Calculated properties

B2 TiAu, under 5 GPa pressure | r2SCAN+rVV10 | D(E) averaged from about 0.2 eV below to about 0.2 eV above E_F: 0.777 states/eV per atom | average Fermi velocity: 3.603 10⁵ m/s | near-E_F spin polarization: 20.64 % | highest spin moment of any atom: 0.859 μ_B; vs experiment: TiAu (orthorhombic Pmma) at ambient pressure: ordered moment 0.15 μB (for Ti, neutron diffraction)
Sr2GaSbO6 [I4/m], Ho on Sr's site, in the growth that favours it most | r2SCAN with HSE06 band edges | defect formation enthalpy with the Fermi energy at midgap: 0.20 eV
orthorhombic Cu2ZnSiSe2Te2 [Fmm2], [001] axis strained uniaxially by +2% | PET-OMAD-S (machine-learned potential) | mean atomic volume: 23 Å^3/atom
trigonal FeGa2F9 [P-3m1] | r2SCAN+rVV10 | magnetic moment per atom: 0.0 μB/atom
Sc4TaN5 [C2/m], double counting: following, bands: r2scan, kelvin: 600, wavelength: 633 | r2SCAN+DMFT at 600 K with no U on the anions | calculated paramagnetic-state gap in the dynamical mean-field theory calculation of optical properties: 0.0 eV | DMFT-calculated reflectivity R at λ = 633 nm: 58 % | DMFT absorption coefficient at 633 nm: 34.0 per μm | DMFT optical spectral weight below 0.5 eV relative to band theory: 101 % | DMFT-calculated solar-weighted absorptance of the optically smooth metal: 43 % | DMFT-calculated visible light transmission (VLT) through a 10 nm layer: 84 %
ScRu on InGaP2(001) | DFT (r2SCAN) | interface energy per unit area: -0.70 J/m^2
cubic CrCoNiGa [F-43m] | DFT (r2SCAN) | saturation magnetisation μ_0M_s: 1.00 T | spin polarisation P(E_F): 88 %
orthorhombic La3AgAu [Cmcm] | DFT (r2SCAN) | Ag-site V_zz: -2.76 ×10²¹ V/m² | asymmetry parameter η of the Ag EFG tensor: 0.05
P4mm BaTiO3(210) on R-3m RbNdS2(10-14) | r2SCAN+rVV10 | work of separation W_sep: 1.29 J/m^2 | closest atomic contact across the interface: 2.40 Å | dipole-induced potential shift at the interface: 0.218 eV
monoclinic AuGaCl5 [C2/c] | r2SCAN+rVV10 | lightness (L*): 39 | CIELAB red-green coordinate a*: 13 | yellowness (b*): 7 | CIE 1976 a,b chroma: 15
orthorhombic GaAl3N4 [Pmn21], Ga_{Al} defect, Wyckoff site 4b, x = 0.25, y = 0.33, z = 0.5, growth conditions minimizing the defect formation energy | r2SCAN with HSE06 band edges | E_form at the VBM (q = 0): 0.10 eV
rhombohedral In3Ga5P2As6 [R3m], under 1 GPa pressure | hybrid DFT (HSE06) | calculated minimum direct band gap: 0.732 eV
tetragonal Co3Ir [I4/mmm] | DFT (r2SCAN) | saturation magnetisation μ_0M_s: 1.65 T | spin polarisation P(E_F): -68 %
zinc blende ZnSe [F-43m], C_{i} diffusion, 2+ charge state | hybrid DFT (HSE06) | migration energy (E_m) for three-dimensional transport: 0.80 eV
tetragonal PdAu6Cd (114) surface [I4/mmm] | DFT (r2SCAN) | work function: 5.0 eV
monoclinic ScMg5 [C2/m] | DFT (r2SCAN) | imaginary dielectric function ε_2 (interband only) at 0.5 eV: 88 | imaginary dielectric function ε_2 (interband only) at 0.75 eV: 70 | imaginary dielectric function ε_2 (interband only) at 1 eV: 57 | imaginary dielectric function ε_2 (interband only) at 1.25 eV: 46 | imaginary dielectric function ε_2 (interband only) at 1.5 eV: 31 | imaginary dielectric function ε_2 (interband only) at 2 eV: 21
orthorhombic Mo2NiB2 (011) surface, terminated by half a plane of Ni over MoB | DFT (r2SCAN) | Δz of surface Ni (positive away from the slab center): -0.09 Å
CuAu5Al [Cmcm] | DFT (r2SCAN) | minimum copper–gold bond distance d_min: 2.56 Å | minimum gold–aluminum bond distance d_min: 2.61 Å
cubic ZrAg3 [Pm-3m] | r2SCAN+rVV10 | ΔE_f: 0.2 eV/atom
monoclinic Au4In3Ga [P2/c] | DFT (r2SCAN) | density of states at the Fermi level with spin-orbit coupling: 0.32 per eV per atom
orthorhombic SmAgUO5 [Pca21] | DFT (r2SCAN) | mean atomic volume: 15 Å^3/atom
hexagonal TlYSeS [P63mc] | r2SCAN+rVV10 | mean atomic volume: 27 Å^3/atom
amorphous Ga26Ge12Te62 | r2SCAN+rVV10 (remark: a learned potential made the glass; this method failed its lab check; its conductivities tend to be low) | Allen-Feldman thermal conductivity at 100 K: 0.132 W m-1 K-1 | Allen-Feldman thermal conductivity at 150 K: 0.138 W m-1 K-1 | Allen-Feldman thermal conductivity at 200 K: 0.141 W m-1 K-1 | Allen-Feldman thermal conductivity at 250 K: 0.142 W m-1 K-1 | Allen-Feldman thermal conductivity at 400 K: 0.143 W m-1 K-1 | Allen-Feldman thermal conductivity at 500 K: 0.144 W m-1 K-1
rhombohedral MoGeO2 [R-3m] | DFT (PBEsol) | C33: 408.7 GPa | C44: 48.25 GPa | Hill-averaged Poisson ratio: 0.278 | aggregate compressional wave velocity V_P: 6.154 km s⁻¹ | transverse wave speed c_T in a polycrystalline solid: 3.410 km s⁻¹ | θ_D from the mean sound velocity: 498.4 K